We ran DFT-HSE06 on NaO₈Re₂Tl (I-4) and found that its theoretical minimum direct band gap is 4.20 eV.

When Cs₂I₄Pd (P4/mmm) is calculated with DFT-HSE06, the theoretical minimum direct band gap is 2.27 eV.

We ran DFT-HSE06 on delafossite CuO₂Y (R-3m) and found that its theoretical minimum direct band gap is 4.01 eV.

When Ba₃C₆Mg₂O₁₆ (P-1) is calculated with PBE0, the theoretical minimum direct band gap is 5.76 eV, the mass density is 3.81 g/cm^3 and the decomposition energy (negative if stable) is 43 meV atom⁻¹.

We ran DFT-HSE06 on K2Ba4AuBi3 (I4/mmm) and found that its theoretical minimum direct band gap is 1.10 eV and its mass density is 5.36 g/cm^3.

When K₄O₄TeW (Pm) is calculated with DFT-HSE06, the theoretical minimum direct band gap is 3.08 eV.

We ran DFT-r2SCAN on B₂LiO₆Sb (R-3c) and found that its theoretical minimum direct band gap is 4.70 eV.

When AuNa₂O₂Tl (Pnnm) is calculated with DFT-HSE06, the theoretical minimum direct band gap is 0.71 eV.

When CsSrThF7 (Amm2) is calculated with DFT-HSE06, the theoretical minimum direct band gap is 7.73 eV, the mass density is 4.55 g/cm^3 and the decomposition energy (negative if stable) is 53 meV atom⁻¹.

When alpha-silver orthovanadate is calculated with DFT-PBE, the theoretical minimum direct band gap is 1.30 eV.

When scandium sesquioxide (Sc₂O₃) (R-3c) is calculated with DFT-HSE06, the theoretical minimum direct band gap is 6.19 eV, the mass density is 3.94 g/cm^3 and the decomposition energy (negative if stable) is 40 meV atom⁻¹. Experiment gives Sc2O3 (Ia-3) a band gap of 5.7 eV and a density of 3.86 g/cm³ (calculated theoretical (pore-free) density).

When lead aluminate (PbAl₂O₄) (Ama2) is calculated with DFT-HSE06, the theoretical minimum direct band gap is 5.27 eV.

We ran DFT-HSE06 on samarium oxide chloride (SmOCl) (R-3m) (remark: 4f levels left out) and found that its theoretical minimum direct band gap is 5.89 eV.

When BiLaOS₂ (P4/nmm) is calculated with DFT-HSE06, the theoretical minimum direct band gap is 1.24 eV. As measured, BiLaOS2 (P4/nmm) has a band gap of 1.0 eV (tetragonal layered, CeOBiS2 type, powder, diffuse reflectance).

When Cd2Ta(BO3)3 (C2/c) is calculated with DFT-HSE06, the theoretical minimum direct band gap is 4.74 eV.

We ran DFT-HSE06 on Br₆CdSr₂ (R-3m) and found that its theoretical minimum direct band gap is 3.81 eV.